{"formula": "Ir2SmGe2", "sg": "P4/nmm", "case": "neutral missing Ge atom (VGe), 2b site (0.75, 0.25, 0.5), under Ge-rich conditions", "xc": "DFT (r2SCAN)", "E_f [eV]": 1.30}
{"formula": "Pd2Mg2La", "sg": "I4/mmm", "xc": "DFT (r2SCAN)", "bandwidth of hyperbolic dispersion [eV]": 0.00, "average interband ε₂ between 800 and 2500 nm": 43}
{"formula": "wolframite-type NbInO4", "case": "+1.6% uniaxial deformation along [100]", "xc": "HSE06+BSE", "binding energy Eb of the lowest-energy direct exciton [eV]": 0.543, "excitation energy of the lowest-lying bright excitonic state [eV]": 4.447, "index of refraction n at a wavelength of 589 nm accounting for electron-hole attraction": 2.328}
{"formula": "Al2GaP3", "sg": "Cc", "case": "Al interstitial (Al(i)), under the most favorable growth conditions for the defect", "xc": "r2SCAN with HSE06 band edges", "remark": "further charges may be stable", "charge-state +3 formation energy (EF at the VB maximum) [eV]": 0.15, "charge-state +2 formation energy (EF at the VB maximum) [eV]": 1.28}
{"formula": "Li2ThAs2", "sg": "P-3m1", "xc": "r2SCAN with spin–orbit coupling", "hole-band spin splitting [meV]": 0.00, "valence-band spin-splitting coefficient α [eV Å]": 0.00, "spin-orbit-induced spin splitting in the conduction band [meV]": 0.00, "CB spin-splitting coefficient α [eV Å]": 0.00}
{"formula": "MgBeO2", "sg": "Pna21", "case": "Li on Be's site", "xc": "r2SCAN with HSE06 band edges", "remark": "further charges may be stable", "acceptor level (0/-1) above Ev [eV]": 2.05, "acceptor level (0/-1) below Ec [eV]": 4.50}
{"formula": "Ga2Fe2Te5", "sg": "Pmn21", "xc": "r2SCAN+rVV10", "volume per atom [Å^3/atom]": 28.4}
{"formula": "CaB2O4-I", "xc": "DFT (r2SCAN)", "computed direct band gap [eV]": 6.14}
{"formula": "CaBi2ZrO6", "sg": "R3", "case": "electrons", "xc": "r2SCAN with spin–orbit coupling", "absolute Seebeck coefficient S(T = 300 K) at doping level N = 1e+18 cm⁻³ [μV/K]": -583, "absolute Seebeck coefficient S(T = 300 K) at doping level N = 1e+19 cm⁻³ [μV/K]": -385, "absolute Seebeck coefficient S(T = 300 K) at doping level N = 1e+20 cm⁻³ [μV/K]": -194, "absolute Seebeck coefficient S(T = 300 K) at doping level N = 1e+21 cm⁻³ [μV/K]": -53}
{"formula": "AlNaRb2H6", "sg": "Fm-3m", "xc": "r2SCAN with spin–orbit coupling", "r2SCAN gap with SOC [eV]": 2.87}
{"formula": "Pd2Rh5Cr", "sg": "I4/mmm", "xc": "DFT (r2SCAN)", "Cr-site Vzz [×10²¹ V/m²]": -1.18, "EFG asymmetry (Cr)": 0.00, "Cr NQCC (absolute value) [MHz]": 4.28, "highest-frequency Cr NQR line [MHz]": 2.14, "Pd-site Vzz [×10²¹ V/m²]": 1.29, "EFG asymmetry (Pd)": 0.00}
{"formula": "Ba6Ca6Mg(CO3)13", "sg": "R3", "xc": "r2SCAN with spin–orbit coupling", "hole-band spin splitting [meV]": 0.00, "spin-orbit-induced spin splitting in the conduction band [meV]": 0.00}
{"formula": "Ga5InMg6", "sg": "Immm", "xc": "DFT (r2SCAN)", "optical dielectric constant (real part, 633 nm)": -9.6, "imaginary permittivity ε″ at 633 nm": 18}
{"formula": "RhLa2P", "sg": "Amm2", "xc": "DFT (r2SCAN)", "opaque-surface solar absorptance α_sol [%]": 49, "luminous transmittance T_lum for a 10 nm thin film [%]": 27, "bandwidth of hyperbolic dispersion [eV]": 0.00, "average interband ε₂ between 800 and 2500 nm": 31}
{"formula": "Th2Ge", "sg": "I4/mcm", "xc": "DFT (r2SCAN)", "C11 [GPa]": 136, "C12 [GPa]": 56.4, "C13 [GPa]": 61.6, "C33 [GPa]": 116, "C44 [GPa]": 54.8, "C66 [GPa]": 43.9}
{"formula": "Al4Co3", "sg": "R-3m", "xc": "DFT (r2SCAN)", "remark": "metallic, and in good metals electrons carry most of the heat", "bulk-to-shear modulus ratio": 1.79, "compressional wave velocity [km/s]": 6.79, "transverse sound velocity [km/s]": 3.84, "average sound velocity [km/s]": 4.27, "Debye temperature [K]": 551, "minimal lattice thermal conductivity (k_min) [W/(m K)]": 1.5}
{"formula": "ReTm2C2", "sg": "Pnma", "xc": "DFT (r2SCAN)", "g(EF) [per eV per atom]": 0.35}
{"formula": "MnNb(PO4)2", "sg": "P21/m", "xc": "hybrid DFT (HSE06)", "computed bandgap [eV]": 2.08}
{"formula": "ScZr2Sb2", "sg": "P4/mbm", "xc": "DFT (r2SCAN)", "Sc 3d partial density of states at the Fermi level per eV per Sc atom": 0.81, "Zr 4d partial density of states at the Fermi level per eV per Zr atom": 0.72, "Sb 5s partial density of states at the Fermi level per eV per Sb atom": 0.009, "Sb 5p partial density of states at the Fermi level per eV per Sb atom": 0.051}
{"formula": "B2 InRh", "xc": "WC", "mean density of states in a window of roughly ±0.2 eV centred on EF [states/eV per atom]": 0.622, "Fermi velocity averaged over the Fermi surface [10⁵ m/s]": 3.768}
{"formula": "Ga2MgSi2", "sg": "I4/mmm", "case": "lattice fixed to that of MgGa2Al2", "xc": "DFT (PBEsol)", "computed bandgap [eV]": 0.00}
{"formula": "C12A7 electride (Al7Ca6O16)", "xc": "DFT (r2SCAN)", "crystal density [g/cm³]": 2.64, "energy relative to competing phases [meV per atom]": 0, "cohesive energy [eV atom⁻¹]": 6.14, "density of states at the Fermi energy [per eV per atom]": 0.07}
{"formula": "MoTe2", "case": "Al at the Mo position (AlMo) in a sheet, 25% Al doping", "xc": "hybrid DFT (HSE06)", "remark": "doubtful", "electron work function [eV]": 4.95}
{"formula": "ScTi", "sg": "Pmmn", "xc": "DFT (r2SCAN)", "d ln M/d ln V": 3.42, "bulk modulus under hydrostatic loading [GPa]": 72.3}
{"formula": "KLi2AgI4", "sg": "I-42m", "xc": "r2SCAN shifted to the HSE06 gap with spin–orbit coupling", "direct optical absorption onset E_onset at 1 μm⁻¹ [eV]": 4.07, "computed absorption threshold measured from the band-gap energy [eV]": 0.02, "direct optical absorption onset E_onset at 10 μm⁻¹ [eV]": 4.92, "direct optical absorption coefficient α at λ = 589 nm [per μm]": 0.00, "theoretical maximum power conversion efficiency of a 0.5 μm thick solar cell from direct absorption [%]": 0.0}
{"formula": "SnInAg2", "sg": "P4/mmm", "case": "119Sn Mössbauer spectrum", "xc": "DFT (r2SCAN)", "isomer shift (IS) at the Sn site relative to CaSnO3 or SnO2 [mm/s]": 2.48, "Sn quadrupole splitting [mm/s]": 0.03}
{"formula": "B2 AlNi", "sg": "Pm-3m", "xc": "DFT (r2SCAN)", "volume per atom [Å^3/atom]": 11.7, "lab value": "volume 11.96 Å³/atom (diffraction)"}
{"formula": "NbGd3O7", "sg": "P-1", "xc": "DFT (r2SCAN)", "E_form [eV atom⁻¹]": -3.56}
{"formula": "CaTe2 (100) surface", "sg": "Pa-3", "xc": "DFT (r2SCAN)", "E_surf [J/m²]": 0.31}
{"formula": "δ-GaSe", "sg": "P63mc", "case": "+1% uniaxial deformation along [11-20]", "xc": "TASK", "computed bandgap [eV]": 2.09, "lab value": "GaSe (P63mc): band gap 3.5 eV (film, 1 layer, 77 K, scanning tunnelling spectroscopy)"}
{"formula": "BAs", "sg": "F-43m", "case": "diffusion of interstitial Cr, zinc-blende, 1+ charge state, unpaired electrons: 5", "xc": "hybrid DFT (HSE06)", "barrier to long-range migration in three dimensions [eV]": 1.69}
{"formula": "PbTlOI", "sg": "C2/m", "xc": "r2SCAN+rVV10", "shear modulus G [GPa]": 11, "modulus of elasticity in tension [GPa]": 29}